| Crystal | Symmetry | Case | Theory | Remark | Result | lab value |
|---|---|---|---|---|---|---|
| orthorhombic Zr3N4 | - | (100)-oriented surface, top layer ZrN, then N | r2SCAN | - | height of occupied surface states above the valence-band maximum (VBM) 0.10 eV; mean in-plane tensile surface stress 0.0 N/m | - |
| Sb4SiSe2S6 | R3m, rhombohedral | - | HSE06 | - | theoretical density 4.148 g/cm3; average distance from each atom to its closest neighbor 2.422 Å; unit-cell parameter a 7.897 Å; cell parameter along the c axis 19.25 Å; mean nearest-neighbour distance of Se 2.505 Å; mean nearest-neighbour distance of S 2.334 Å | - |
| MoZr2Se3Te3 | Cm, monoclinic | - | r²SCAN+rVV10 | not the ground state | lowest zone-center optical phonon frequency (negative if imaginary) 59.43 cm-1 | - |
| NaZr2SbTe2 | R-3m | - | PBEsol | - | lowest zone-center optical phonon frequency (negative if imaginary) 75.54 cm-1 | - |
| K6SrCl8 | Fm-3m | - | r²SCAN+rVV10 | - | energy separation ΔE to the next valence band 0.00 eV | - |
| Zr2InC | R-3m, rhombohedral | Sn replacing In, substituted fraction x = 1/7 | HISS | - | DOS within ~0.4 eV of EF 0.203 states/eV per atom | - |
| r-BS | R-3m, rhombohedral | - | r²SCAN+rVV10 | - | unit-cell parameter a 3.048 Å; cell parameter along the c axis 20.38 Å; theoretical density 2.604 g/cm3; average distance from each atom to its closest neighbor 1.823 Å; shortest B nearest-neighbor distance 1.698 Å | a = 3.059, c = 20.371 Å (rhombohedral r-BS, hexagonal setting, powder X-ray diffraction) |
| SnS | P4/nmm, tetragonal | relaxed from Cmce | LDA | doubtful: it includes the strain energy of another functional's geometry | energy relative to the P4/nmm phase -0.84 meV/atom | - |
| MnReF6 | R-3 | - | r²SCAN+U | - | formation energy -2.6 eV/atom | - |
| V3NP | I4/mcm, tetragonal | same cell size and shape as Cr3NP | PBEsol | - | calculated electronic band gap 0.0 eV | unstrained V3NP (filled Re3B type, Cmcm): band gap 0 eV (a metal, no gap) |
| MoOs2 | C2/m, monoclinic | - | r2SCAN | - | volume 15 Å³ per atom | - |
| Pd8Au2Te | Immm, orthorhombic | - | r2SCAN | - | Pd 4d PDOS at EF (states/eV/Pd atom) 0.40; Au 5d PDOS at EF (states/eV/Au atom) 0.19; Te 5s PDOS at EF (states/eV/Te atom) 0.072; Te 5p PDOS at EF (states/eV/Te atom) 0.46 | - |